First-principles data

[r2SCAN+rVV10] Cs2SrBr4 (space group I-42d) (remark: without LO-TO splitting): highest Γ-point phonon frequency = 133 cm⁻¹
[HSE06] K2O8S2 (space group P-1) (remark: without LO-TO splitting): highest Γ-point phonon frequency = 1316 cm⁻¹
[PBEsol] cubic BaF2 (space group Fm-3m), pressurized to 8 GPa (remark: without LO-TO splitting): highest Γ-point phonon frequency = 288 cm⁻¹; vs measured: BaF2 (fluorite, Fm-3m) at ambient pressure: highest zone-centre phonon = 240.9 cm⁻¹ (single crystal, 300 K, Raman spectroscopy)
[r2SCAN+D4] BrLuS (space group Pmmn) (remark: without LO-TO splitting): highest Γ-point phonon frequency = 327 cm⁻¹
[PET-OMAD-S (machine-learned potential)] HfSnSe4 (space group I-4) (remark: without LO-TO splitting): highest Γ-point phonon frequency = 237 cm⁻¹
[SevenNet-0 (machine-learned potential)] MoN4Zr3 (space group P-6m2) (remark: without LO-TO splitting): highest Γ-point phonon frequency = 635 cm⁻¹
[LDA] ZrCoP (space group F-43m) (remark: without LO-TO splitting): highest Γ-point phonon frequency = 309 cm⁻¹
[PET-OMAD-S (machine-learned potential)] NbAs (space group I41md), at 2.5 GPa (remark: without LO-TO splitting): highest Γ-point phonon frequency = 280 cm⁻¹; vs measured: NbAs (body-centred tetragonal, non-centrosymmetric (C4v), I41md) at ambient pressure: highest zone-centre phonon = 275 cm⁻¹ (single crystal, 300 K, Raman spectroscopy)
[r2SCAN] Ca2O6PdTi (space group P21/c) (remark: without LO-TO splitting): highest Γ-point phonon frequency = 747 cm⁻¹
[r2SCAN] OsSSe (space group Pmn21) (remark: without LO-TO splitting): highest Γ-point phonon frequency = 431 cm⁻¹
[PET-OMAD-S (machine-learned potential)] BiMgPd (space group F-43m) (remark: without LO-TO splitting): highest Γ-point phonon frequency = 203 cm⁻¹
[r2SCAN] beta-Sn (space group I41/amd), +2.4% biaxial strain in the (001) plane, other dimensions held (remark: without LO-TO splitting): highest Γ-point phonon frequency = 108 cm⁻¹; vs measured: unstrained Sn (β-Sn, I41/amd): highest zone-centre phonon = 132.5 cm⁻¹ (Γ5 mode, neutron scattering)
[RPBE] Pt2Si (space group I4/mmm) (remark: without LO-TO splitting): highest Γ-point phonon frequency = 314 cm⁻¹
[r2SCAN] layered CoLiO2 (remark: without LO-TO splitting): highest Γ-point phonon frequency = 609 cm⁻¹; vs measured: highest zone-centre phonon = 595 cm⁻¹ (rhombohedral layered, Raman spectroscopy)
[PBEsol] AlO4P (space group I-4) (remark: without LO-TO splitting): highest Γ-point phonon frequency = 1093 cm⁻¹
[PBEsol] PbZnS2 (space group P-4m2) (remark: without LO-TO splitting): highest Γ-point phonon frequency = 283 cm⁻¹
[r2SCAN] Ni2MnHg (space group Fm-3m) (remark: without LO-TO splitting): highest Γ-point phonon frequency = 220 cm⁻¹
[r2SCAN] Nd2O9Ti3 (space group C2/m) (remark: without LO-TO splitting): highest Γ-point phonon frequency = 885 cm⁻¹
[r2SCAN] Na2O3Si (space group Cmc21) (remark: without LO-TO splitting): highest Γ-point phonon frequency = 1021 cm⁻¹
[PET-OMAD-S (machine-learned potential)] BGaP2 (space group R3m) (remark: without LO-TO splitting): highest Γ-point phonon frequency = 707 cm⁻¹
[PBEsol] AlAsIn2P2 (space group I-4m2) (remark: without LO-TO splitting): highest Γ-point phonon frequency = 395 cm⁻¹
[PET-OMAD-S (machine-learned potential)] BrIn (space group Cmcm) (remark: without LO-TO splitting): highest Γ-point phonon frequency = 97 cm⁻¹
[PBEsol] CdO2Zn (space group P3m1) (remark: without LO-TO splitting): highest Γ-point phonon frequency = 536 cm⁻¹
[PET-MAD-S 1.6 (machine-learned potential)] rock-salt AsSn (space group Fm-3m) (remark: without LO-TO splitting): highest Γ-point phonon frequency = 49 cm⁻¹
[r2SCAN] B3KNa2O6 (space group Cc) (remark: without LO-TO splitting): highest Γ-point phonon frequency = 1566 cm⁻¹
[PET-OMAD-S (machine-learned potential)] AlRh (space group P63/mmc) (remark: without LO-TO splitting): highest Γ-point phonon frequency = 370 cm⁻¹
[PET-OMAD-S (machine-learned potential)] B2 PdBe (space group Pm-3m) (remark: without LO-TO splitting): highest Γ-point phonon frequency = 381 cm⁻¹
[SevenNet-0 (machine-learned potential)] Co2P (space group Fm-3m) (remark: without LO-TO splitting): highest Γ-point phonon frequency = 341 cm⁻¹
[MACE-MPA-0 (machine-learned potential)] GaHSnSr (space group P3m1), biaxially strained by +1.6% in the (0001) plane, cell otherwise fixed (remark: without LO-TO splitting): highest Γ-point phonon frequency = 1120 cm⁻¹
[PBE] diamond cubic Si, pressurized to 4 GPa (remark: without LO-TO splitting): highest Γ-point phonon frequency = 523 cm⁻¹; vs measured: Si (Fd-3m) at ambient pressure: highest zone-centre phonon = 520 cm⁻¹ (Raman scattering)
[PBEsol] β-brass (CuZn) (space group Pm-3m), +1% biaxial strain in the (111) plane (remark: without LO-TO splitting): highest Γ-point phonon frequency = 214 cm⁻¹
[PET-OMat-S (machine-learned potential)] C2NbTa3 (space group P3m1) (remark: without LO-TO splitting): highest Γ-point phonon frequency = 632 cm⁻¹